Cerium has an electron affinity of 0.60 eV.

The electron affinity of praseodymium is 0.11 eV.

The measured electron affinity of neodymium is 0.097 eV.

The electron affinity of europium is 0.12 eV.